DFT results

Crystal & Symmetry & Method & Remark & Result & experiment \\
\hline
CoAl3O6 & R3 & r²SCAN+U & - & band-gap shift per unit pressure 10.7 meV/GPa; calculated band-gap deformation potential dE_g/d ln V -2.77 eV; calculated dE_g^dir/d ln V -2.84 eV; incompressibility K 259 GPa & - \\
beta-magnesium sulfate & - & DFT (r2SCAN) & - & band-gap shift per unit pressure 88.5 meV/GPa; calculated band-gap deformation potential dE_g/d ln V -3.39 eV; calculated dE_g^dir/d ln V -2.71 eV; incompressibility K 38.3 GPa & MgSO4 (Cmcm): bulk modulus 64.11 GPa (neutron powder diffraction to 6.4 GPa at room temperature) \\
Gd2Te4SO14 & P-1 & DFT (r2SCAN) & - & band-gap shift per unit pressure -18.3 meV/GPa; calculated band-gap deformation potential dE_g/d ln V 0.86 eV; calculated dE_g^dir/d ln V 0.79 eV; volume dependence of the magnetic moment, ∂ln m/∂ln V 0.01; incompressibility K 47.0 GPa & - \\
AuPd$_{2}$AgF$_{8}$ & No. 2 & r²SCAN+rVV10 & - & band-gap shift per unit pressure -29.8 meV/GPa; calculated band-gap deformation potential dE_g/d ln V 1.52 eV; calculated dE_g^dir/d ln V 1.22 eV; volume dependence of the magnetic moment, ∂ln m/∂ln V 0.43; incompressibility K 51.1 GPa & - \\
K$_{3}$GeSe$_{3}$ & No. 12 & r²SCAN+rVV10 & - & band-gap shift per unit pressure 30.2 meV/GPa; calculated band-gap deformation potential dE_g/d ln V -0.63 eV; calculated dE_g^dir/d ln V -0.81 eV; incompressibility K 21.0 GPa & - \\
cubic perovskite gadolinium aluminate & - & DFT (r2SCAN) & - & band-gap shift per unit pressure 18.4 meV/GPa; calculated band-gap deformation potential dE_g/d ln V -4.07 eV; calculated dE_g^dir/d ln V -3.73 eV; volume dependence of the magnetic moment, ∂ln m/∂ln V 0.02; incompressibility K 222 GPa & GdAlO3 (orthorhombic perovskite, Pnma): bulk modulus 191 GPa (single crystal, single-crystal XRD) \\
SnIn$_{2}$Se$_{5}$ & No. 1 & r²SCAN+rVV10 & - & band-gap shift per unit pressure -33.6 meV/GPa; calculated band-gap deformation potential dE_g/d ln V 0.52 eV; calculated dE_g^dir/d ln V 0.52 eV; incompressibility K 15.5 GPa & - \\
Ru$_{2}$Lu$_{2}$O$_{7}$ & No. 227 & DFT (r2SCAN) & - & band-gap shift per unit pressure -4.0 meV/GPa; calculated band-gap deformation potential dE_g/d ln V 0.86 eV; calculated dE_g^dir/d ln V 0.86 eV; volume dependence of the magnetic moment, ∂ln m/∂ln V 0.35; incompressibility K 216 GPa & - \\
magnesium dimolybdate & No. 14 & DFT (r2SCAN) & - & band-gap shift per unit pressure -28.2 meV/GPa; calculated band-gap deformation potential dE_g/d ln V 0.71 eV; calculated dE_g^dir/d ln V 0.79 eV; incompressibility K 25.1 GPa & - \\
SrMn(PO4)2 & C2/m & r²SCAN+U & - & band-gap shift per unit pressure 48.6 meV/GPa; calculated band-gap deformation potential dE_g/d ln V -3.55 eV; calculated dE_g^dir/d ln V -3.51 eV; volume dependence of the magnetic moment, ∂ln m/∂ln V 0.23; incompressibility K 73.0 GPa & - \\
CuBaF$_{4}$ & No. 36 & DFT (r2SCAN) & - & band-gap shift per unit pressure -13.3 meV/GPa; calculated band-gap deformation potential dE_g/d ln V 0.81 eV; calculated dE_g^dir/d ln V 0.66 eV; volume dependence of the magnetic moment, ∂ln m/∂ln V 0.16; incompressibility K 60.9 GPa & - \\
orthorhombic BaTm2NiO5 & Immm, #71 & r²SCAN+U & 4f levels left out; 4f moments left out & band-gap shift per unit pressure -27.2 meV/GPa; calculated band-gap deformation potential dE_g/d ln V 4.17 eV; calculated dE_g^dir/d ln V 3.11 eV; volume dependence of the magnetic moment, ∂ln m/∂ln V 0.05; incompressibility K 153 GPa & - \\
BeZnS$_{2}$ & No. 8 & DFT (r2SCAN) & - & band-gap shift per unit pressure -30.1 meV/GPa; calculated band-gap deformation potential dE_g/d ln V 2.63 eV; calculated dE_g^dir/d ln V 1.69 eV; incompressibility K 87.1 GPa & - \\
AgCaPO$_{4}$ & No. 63 & DFT (r2SCAN) & - & band-gap shift per unit pressure 9.5 meV/GPa; calculated band-gap deformation potential dE_g/d ln V -0.97 eV; calculated dE_g^dir/d ln V -2.74 eV; incompressibility K 103 GPa & - \\
MgCaBaTe$_{3}$ & No. 63 & r²SCAN+rVV10 & - & band-gap shift per unit pressure -78.8 meV/GPa; calculated band-gap deformation potential dE_g/d ln V 2.30 eV; calculated dE_g^dir/d ln V 1.89 eV; incompressibility K 29.2 GPa & - \\
Ge$_{2}$SiS$_{4}$ & No. 14 & r²SCAN+rVV10 & - & band-gap shift per unit pressure -118 meV/GPa; calculated band-gap deformation potential dE_g/d ln V 1.98 eV; calculated dE_g^dir/d ln V 1.78 eV; incompressibility K 16.8 GPa & - \\